First-principles data

## tetragonal Ti<sub>5</sub>Pd<sub>4</sub>P<sub>4</sub> (I4/m, No. 87)
r2SCAN meta-GGA results
distance to the convex hull: 16 meV per atom
E<sub>coh</sub> per atom: 5.13 eV/atom
electronic DOS g(E<sub>F</sub>): 0.58 per eV per atom
bare electronic specific heat coefficient γ: 17.8 mJ/(mol K²)
calculated density: 6.96 g cm⁻³

## C36 HfZn<sub>2</sub>
r2SCAN meta-GGA results
vibrational entropy at 50 K: 10.8 J/(mol K)
vibrational entropy at 100 K: 38.7 J/(mol K)
vibrational entropy at 200 K: 81.6 J/(mol K)
vibrational entropy at 298 K: 109.8 J/(mol K)
vibrational entropy at 600 K: 160.8 J/(mol K)
vibrational entropy at 1000 K: 198.9 J/(mol K)

## hexagonal Nd(OH)<sub>3</sub> (P6<sub>3</sub>/m, No. 176)
r2SCAN meta-GGA results
vibrational entropy at 50 K: 7.0 J/(mol K)
vibrational entropy at 100 K: 25.9 J/(mol K)
vibrational entropy at 200 K: 71.4 J/(mol K)
vibrational entropy at 298 K: 112.0 J/(mol K)
vibrational entropy at 600 K: 200.9 J/(mol K)
vibrational entropy at 1000 K: 274.4 J/(mol K)
expt.: standard entropy = 129.9 J/(mol K) (298.15 K, low-temperature calorimetry)

## Ti2O (P42/mnm), on the lattice of Zr2O
PBEsol+DMFT results
linear specific heat coefficient γ: 9.477 mJ/(mol K²)

## monoclinic MgGeN<sub>2</sub> (Cm, No. 8)
r2SCAN meta-GGA results
vibrational entropy at 50 K: 1.6 J/(mol K)
vibrational entropy at 100 K: 9.6 J/(mol K)
vibrational entropy at 200 K: 33.2 J/(mol K)
vibrational entropy at 298 K: 56.8 J/(mol K)
vibrational entropy at 600 K: 112.8 J/(mol K)
vibrational entropy at 1000 K: 160.4 J/(mol K)

## NbCuTe2 (P21/m), (010) surface, 3.8 Å film
PBEsol+DMFT results
linear specific heat coefficient γ: 18.764 mJ/(mol K²)

## orthorhombic BaSnO<sub>3</sub> (Cmcm, No. 63)
DFT (PBEsol) results
min. optical phonon freq. at Γ (imag. as negative): 74.35 cm-1
α<sub>V</sub>/3 (300 K): 8.900 ×10⁻⁶ K⁻¹
Gruneisen gamma at room temperature: 1.439
Cp (300 K): 105.05 J/(mol K)
entropy (298.15 K): 117.00 J/(mol K)
expt.: BaSnO3 (cubic, Pm-3m): linear thermal expansion coefficient = 9.3 10⁻⁶/K (ceramic, 300 to 1773 K, about 95% dense, dilatometry)

## tetragonal CeBiNpN<sub>2</sub> (I4mm, No. 107)
r2SCAN meta-GGA results
distance to the convex hull: 8 meV per atom
E<sub>coh</sub> per atom: 5.45 eV/atom
electronic DOS g(E<sub>F</sub>): 0.39 per eV per atom
bare electronic specific heat coefficient γ: 4.60 mJ/(mol K²)
calculated density: 9.62 g cm⁻³
SOC-corrected formation energy: -1.445 eV/atom

## trigonal CrMoP<sub>2</sub> (P-3m1, No. 164), 1/1 superlattice
PBEsol+DMFT results
linear specific heat coefficient γ: 7.344 mJ/(mol K²)

## hexagonal ZrRu<sub>3</sub>Si<sub>2</sub> (P6/mmm, No. 191)
PBEsol+DMFT results
linear specific heat coefficient γ: 11.766 mJ/(mol K²)

## orthorhombic NbRh<sub>6</sub>Ga<sub>5</sub> (Immm, No. 71)
r2SCAN meta-GGA results
distance to the convex hull: 30 meV per atom
E<sub>coh</sub> per atom: 5.12 eV/atom
electronic DOS g(E<sub>F</sub>): 0.34 per eV per atom
bare electronic specific heat coefficient γ: 9.7 mJ/(mol K²)
calculated density: 10.46 g cm⁻³

## Cu<sub>9</sub>Al<sub>4</sub> co-doped with Pt (11 of 36 Cu sites) and Zn (6 of 16 Al sites)
r2SCAN meta-GGA results
remark: it fails the test of stability
volumetric change from elements to compound: -1.77 %
formation energy (E<sub>form</sub>): -0.409 eV/atom
E(compound) − E(competing phases): 0.063 eV/atom

## Hf5Ir3 (P6122)
r2SCAN meta-GGA results
distance to the convex hull: 4 meV per atom
E<sub>coh</sub> per atom: 7.52 eV/atom
electronic DOS g(E<sub>F</sub>): 0.80 per eV per atom
bare electronic specific heat coefficient γ: 15.12 mJ/(mol K²)
calculated density: 16.08 g cm⁻³
SOC-corrected formation energy: -0.880 eV/atom

## rhombohedral MnCr<sub>3</sub>Te<sub>8</sub> (R-3m, No. 166)
r²SCAN+rVV10 results
distance to the convex hull: 20 meV per atom
E<sub>coh</sub> per atom: 3.27 eV/atom
electronic DOS g(E<sub>F</sub>): 0.36 per eV per atom
bare electronic specific heat coefficient γ: 10.1 mJ/(mol K²)
calculated density: 6.38 g cm⁻³
SOC-corrected formation energy: -0.377 eV/atom

## orthorhombic TlMnCl<sub>3</sub> (Pnma, No. 62)
r²SCAN+U+rVV10 results
molar heat capacity at constant volume at 50 K: 52.5 J/(mol K)
molar heat capacity at constant volume at 100 K: 90.5 J/(mol K)
molar heat capacity at constant volume at 200 K: 114.0 J/(mol K)
molar heat capacity at constant volume at 298 K: 119.5 J/(mol K)
molar heat capacity at constant volume at 600 K: 123.5 J/(mol K)
molar heat capacity at constant volume at 1000 K: 124.0 J/(mol K)

## rhombohedral LaCe<sub>3</sub>Ac<sub>4</sub>N<sub>8</sub> (R-3m, No. 166)
r2SCAN meta-GGA results
distance to the convex hull: 33 meV per atom
E<sub>coh</sub> per atom: 5.71 eV/atom
electronic DOS g(E<sub>F</sub>): 0.64 per eV per atom
bare electronic specific heat coefficient γ: 24.2 mJ/(mol K²)
calculated density: 8.73 g cm⁻³
SOC-corrected formation energy: -1.445 eV/atom

## amorphous Ga35Sn33Zn32 oxide
r²SCAN+rVV10 results
remark: a learned potential made the glass
S<sub>vib</sub>(300 K): 2.48 k_B per atom
zero-point energy: 66.6 meV per atom

## amorphous Ag22In7Se71
r²SCAN+rVV10 results
remark: a learned potential made the glass
S<sub>vib</sub>(300 K): 5.46 k_B per atom
zero-point energy: 21.8 meV per atom

## monoclinic BaPtAuSb<sub>2</sub> (P2<sub>1</sub>/m, No. 11)
r²SCAN+rVV10 results
distance to the convex hull: 95 meV per atom
E<sub>coh</sub> per atom: 4.29 eV/atom
electronic DOS g(E<sub>F</sub>): 0.48 per eV per atom
bare electronic specific heat coefficient γ: 5.65 mJ/(mol K²)
calculated density: 10.16 g cm⁻³
SOC-corrected formation energy: -0.730 eV/atom

## monoclinic Pt<sub>8</sub>Ga<sub>2</sub>Sn (C2/m, No. 12)
r2SCAN meta-GGA results
distance to the convex hull: 84 meV per atom
E<sub>coh</sub> per atom: 5.34 eV/atom
electronic DOS g(E<sub>F</sub>): 0.47 per eV per atom
bare electronic specific heat coefficient γ: 12.2 mJ/(mol K²)
calculated density: 17.47 g cm⁻³
SOC-corrected formation energy: -0.354 eV/atom

## rhombohedral K<sub>4</sub>LiPa<sub>3</sub>Se<sub>8</sub> (R-3m, No. 166)
r²SCAN+rVV10 results
distance to the convex hull: 34 meV per atom
E<sub>coh</sub> per atom: 4.56 eV/atom
electronic DOS g(E<sub>F</sub>): 0.41 per eV per atom
bare electronic specific heat coefficient γ: 15.5 mJ/(mol K²)
calculated density: 5.33 g cm⁻³
SOC-corrected formation energy: -1.591 eV/atom

## M'-type TmTaO<sub>4</sub>
r2SCAN meta-GGA results
vibrational entropy at 50 K: 8.4 J/(mol K)
vibrational entropy at 100 K: 31.8 J/(mol K)
vibrational entropy at 200 K: 79.8 J/(mol K)
vibrational entropy at 298 K: 120.0 J/(mol K)
vibrational entropy at 600 K: 209.4 J/(mol K)
vibrational entropy at 1000 K: 282.0 J/(mol K)

## Bi-doped Cu<sub>3</sub>Sn (Bi on 5/10 Sn sites)
r2SCAN meta-GGA results
remark: it fails the test of stability
volumetric change from elements to compound: -9.45 %
formation energy (E<sub>form</sub>): 0.0999 eV/atom
E(compound) − E(competing phases): 0.11 eV/atom

## tetragonal Y<sub>3</sub>Bi<sub>2</sub>As (I4/mmm, No. 139)
r²SCAN+rVV10 results
distance to the convex hull: 51 meV per atom
E<sub>coh</sub> per atom: 4.85 eV/atom
electronic DOS g(E<sub>F</sub>): 0.12 per eV per atom
bare electronic specific heat coefficient γ: 1.62 mJ/(mol K²)
calculated density: 7.27 g cm⁻³
SOC-corrected formation energy: -1.311 eV/atom

## monoclinic CoNi<sub>2</sub>Ir (Cm, No. 8)
r2SCAN meta-GGA results
distance to the convex hull: 48 meV per atom
E<sub>coh</sub> per atom: 5.26 eV/atom
electronic DOS g(E<sub>F</sub>): 1.07 per eV per atom
bare electronic specific heat coefficient γ: 10.04 mJ/(mol K²)
calculated density: 13.04 g cm⁻³
SOC-corrected formation energy: 0.017 eV/atom

## tetragonal Zr<sub>3</sub>Sn<sub>2</sub> (P4/mbm, No. 127)
r2SCAN meta-GGA results
distance to the convex hull: 65 meV per atom
E<sub>coh</sub> per atom: 5.29 eV/atom
electronic DOS g(E<sub>F</sub>): 0.79 per eV per atom
bare electronic specific heat coefficient γ: 9.35 mJ/(mol K²)
calculated density: 7.43 g cm⁻³
SOC-corrected formation energy: -0.577 eV/atom

## TiNbRu (Cmcm)
r2SCAN meta-GGA results
distance to the convex hull: 34 meV per atom
E<sub>coh</sub> per atom: 6.33 eV/atom
electronic DOS g(E<sub>F</sub>): 0.41 per eV per atom
bare electronic specific heat coefficient γ: 2.88 mJ/(mol K²)
calculated density: 8.53 g cm⁻³

## HfZn3 (Cmcm)
r2SCAN meta-GGA results
distance to the convex hull: 5 meV per atom
E<sub>coh</sub> per atom: 2.93 eV/atom
electronic DOS g(E<sub>F</sub>): 0.34 per eV per atom
bare electronic specific heat coefficient γ: 3.20 mJ/(mol K²)
calculated density: 9.91 g cm⁻³
SOC-corrected formation energy: -0.236 eV/atom

## orthorhombic Ca<sub>2</sub>Ni<sub>2</sub>Cu (Immm, No. 71)
r2SCAN meta-GGA results
distance to the convex hull: 12 meV per atom
E<sub>coh</sub> per atom: 3.58 eV/atom
electronic DOS g(E<sub>F</sub>): 0.45 per eV per atom
bare electronic specific heat coefficient γ: 5.35 mJ/(mol K²)
calculated density: 4.76 g cm⁻³

## Nb3W3Mo3Mn2Fe (Imm2)
PBEsol+DMFT results
linear specific heat coefficient γ: 40.04 mJ/(mol K²)

## tetragonal Ca<sub>2</sub>Zn<sub>4</sub>InGe<sub>3</sub> (P-4m2, No. 115)
r2SCAN meta-GGA results
distance to the convex hull: 19 meV per atom
E<sub>coh</sub> per atom: 2.78 eV/atom
electronic DOS g(E<sub>F</sub>): 0.20 per eV per atom
bare electronic specific heat coefficient γ: 4.6 mJ/(mol K²)
calculated density: 5.64 g cm⁻³

## tetragonal Ti<sub>2</sub>CoCu<sub>2</sub> (I4/mmm, No. 139)
PBEsol+DMFT results
linear specific heat coefficient γ: 17.735 mJ/(mol K²)